Computed values

| Compound | Symmetry | System | experiment | Theory | Remark | Result |
|---|---|---|---|---|---|---|
| Na4FeIn3O8 | R-3m | - | - | r2SCAN+U | - | energy above the hull (EAH) 19 meV per atom; ρ 5.39 g/cm3 |
| Mo4 Nb2 Ti3 | No. 164 | - | - | DFT (r2SCAN) | - | calculated band gap 0.00 eV |
| Mg5 Sr1 Y4 | No. 123 | - | - | DFT (r2SCAN) | - | second-order elastic constant C11 52.3 GPa; second-order elastic constant C12 31.4 GPa; second-order elastic constant C13 29.8 GPa; second-order elastic constant C33 52.4 GPa; second-order elastic constant C44 35.5 GPa; second-order elastic constant C66 40.9 GPa |
| Al6 Ga2 Ru1 | No. 189 | - | - | DFT (r2SCAN) | - | wavenumber of the lowest-lying optical phonon at the Brillouin zone centre (negative if imaginary) 94.85 cm⁻¹ |
| AlAsO3 | R-3 | - | - | DFT (r2SCAN) | - | ΔE_f -2.29 eV atom⁻¹ |
| Ag1 Bi1 Fr2 | No. 63 | - | - | r2SCAN shifted to the HSE06 gap + SOC | - | refractive index along the a axis at 589 nm 2.81; index of refraction along b at a wavelength of 589 nm 4.12; refractive index n_c at 589 nm 3.48 |
| Sr3Y4O9 | R3 | - | - | GW (G₀W₀@r2SCAN) | - | calculated band gap 5.20 eV |
| Cs2Li2PuTe4 | C2/m | - | - | r2SCAN+rVV10 | - | V_zz at the Cs nucleus -4.37 ×10²¹ V/m²; asymmetry parameter η of the Cs EFG tensor 0.01; Cs NQCC (absolute value) 0.363 MHz; max. NQR freq. (Cs) 0.078 MHz; V_zz at the Li nucleus 0.028 ×10²¹ V/m²; asymmetry parameter η of the Li EFG tensor 0.84 |
| Bi1 P1 Sc2 Y2 | No. 107 | - | - | DFT (r2SCAN) | - | ΔE_f -0.94 eV atom⁻¹ |
| NaLiGe4O9 | Pca21 | - | - | DFT (r2SCAN) | - | shear modulus 50.2 GPa; modulus of elasticity in tension 129 GPa; Poisson ratio 0.28; ρ 4.43 g/cm3; modulus of hydrostatic compression 97.3 GPa; Ranganathan–Ostoja-Starzewski anisotropy index 0.09 |
| Cs3 H5 Pd1 | No. 127 | - | - | DFT (r2SCAN) | - | largest ω_LO among the polar modes 1559 cm⁻¹ |
| C₂₂H₁₈N₄O₆S₂ | No. 14 | uniaxial [100] strain of +1.5% | - | r2SCAN+D3(BJ)-ATM | - | elastic strain energy 0.214 meV per atom; uniaxial stress σ (positive in tension) 0.407 GPa |
| Bi2 Ca3 In3 Sn1 | No. 189 | - | - | r2SCAN+rVV10 | - | reflectance at 450 nm 59 %; reflectance at 550 nm 51 %; reflectance at 633 nm 46 %; reflectance at 650 nm 46 % |
| K2 Si1 Te4 Zn1 | No. 121 | - | - | hybrid DFT (HSE06) | - | V/N 32.5 Å³/atom |
| ErBi2O4Cl | P4/mmm | at 300 K | - | DFT (r2SCAN) | - | κ_ph 6.5 W/(m K); lattice thermal conductivity κ_pure of isotopically pure material 6.5 W/(m K); phonon thermal conductivity κ_ph in grains of size 100 nm 4.8 W/(m K); phononic thermal diffusivity 3.0 mm²/s; constant-volume volumetric heat capacity ρc_v 2.13 MJ/(m³ K); heat-capacity-weighted anharmonic linewidth (% of frequency) 2.8 |
| ordered Ge₀.₅Si₀.₅S₂ | No. 82 | - | - | AFQMC | - | cohesion energy 4.065 eV atom⁻¹ |
| Co4 Fe3 Si1 | No. 139 | - | - | r2SCAN+DMFT at 600 K with a fixed double counting | - | magnetic-ion character at the poorer band edge in DMFT, set to 0 if gapless or if a wide band determines the gap 0.00 % |
| As1 Ba2 Sb2 Sn2 | No. 12 | - | - | r2SCAN+rVV10 | - | density of electronic states at ε_F 0.29 per eV per atom |
| HgV4Te8 | F-43m | - | - | r2SCAN+rVV10 | - | V/N 26.7 Å³/atom |
| Pb1 S1 Se1 Sr1 | No. 160 | - | - | B1WC | - | calculated min. direct gap 2.314 eV |
| Ca1 Co1 O3 | No. 74 | - | - | DFT (r2SCAN) | - | V/N 10.3 Å³/atom |
| Ir1 Ni1 Pt2 Ta2 Zn2 | No. 21 | (001) biaxial strain, ε = +0.8% | - | DFT (PBEsol) | - | DOS near E_F (about ±0.2 eV) 0.613 states/eV per atom; elastic strain energy 2.510 meV per atom; direction-averaged in-plane stress σ_ip (positive for tension) 3.410 GPa |
| Zn8TeSe7 | F-43m | Zn vacancy, site 16e at 0.62 0.62 0.62 | - | r2SCAN with HSE06 band edges | further charges may be stable | unpaired electron count at charge -1 1; unpaired electron count at charge -2 0.00 |
| La1 Ni3 Pt2 | No. 191 | - | - | DFT (r2SCAN) | - | La 5d partial density of states at the Fermi level per eV per La atom 0.22; La 4f partial density of states at the Fermi level per eV per La atom 0.044; Ni 3d partial density of states at the Fermi level per eV per Ni atom 0.82; Pt 5d partial density of states at the Fermi level per eV per Pt atom 0.28 |
| Mo8 Ta1 (100) | No. 139 | 9.4 Å slab | - | DFT (r2SCAN) | doubtful | DOS near E_F (about ±0.2 eV) 0.913 states/eV per atom |
| B4 Cu1 Li2 O10 Pb2 | No. 15 | - | - | r2SCAN shifted to the HSE06 gap | - | refractive index nearly perpendicular to (100) at a wavelength of 589 nm 1.76; index of refraction along b at a wavelength of 589 nm 1.82; principal refractive index at 589 nm (axis inclined 7° to c) 1.83 |
| gamma-Fe₂WO₆ | - | - | - | r2SCAN+U | - | ρ 6.69 g/cm3 |
| bismuth nickel manganese oxide | No. 14 | double counting: fixed, bands: pbesol, kelvin: 600 | - | PBEsol+DMFT at 600 K with a fixed double counting | - | magnetic-ion character at the poorer band edge in DMFT, set to 0 if gapless or if a wide band determines the gap 22 % |
| Hf1 Na4 Pu3 Te8 | No. 166 | - | - | r2SCAN+rVV10 | - | density of electronic states at ε_F 0.53 per eV per atom |
| Mn2 Rh1 | No. 139 | - | - | DFT (r2SCAN) | - | shear modulus 72 GPa; modulus of elasticity in tension 182 GPa |
| glycine sodium nitrate | No. 9 | - | - | DFT (r2SCAN) | - | second-order elastic constant C46 0.6 GPa |
| α-Ti | P63/mmc | - | shear modulus = 43.8 GPa (293 K, isotropic aggregate), Young's modulus = 110 GPa (hcp), Poisson's ratio = 0.34 (>99% pure), C11 = 162 GPa (hcp, single crystal), C12 = 92 GPa (hcp, single crystal, 298 K), C13 = 66 GPa (experimental value quoted from Landolt-Börnstein) | r2SCAN+rVV10 | - | isotropic shear modulus 54.1 GPa; Young's modulus (isotropic average) 141 GPa; isotropic Poisson's ratio 0.303; second-order elastic constant C11 193 GPa; second-order elastic constant C12 89.2 GPa; second-order elastic constant C13 77.7 GPa |